Simulation summary

* tin dichloride (space group #12), (100) biaxial strain, ε = +2.4%: DD-RSH-CAM calculated energy gap 3.24 eV; vs expt.: unstrained SnCl2 (Pnma): band gap 3.9 eV (300 K, diffuse reflectance)
* Ba1 Ge1 Sc1 (space group #129): r²SCAN+rVV10 average volume of barium atoms by Bader partitioning 32.7 Å^3, average volume of scandium atoms by Bader partitioning 13.7 Å^3, average volume of germanium atoms by Bader partitioning 41.3 Å^3
* tantalum tetratelluride (space group #124): r²SCAN lowest ω_opt(Γ) (< 0 if imaginary) 56.78 1/cm
* Mg2 Ni3 Sn3 (space group #193): r²SCAN Ni 3d PDOS at EF (states/eV/Ni atom) 0.41, Sn 5s PDOS at EF (states/eV/Sn atom) 0.11, Sn 5p PDOS at EF (states/eV/Sn atom) 0.36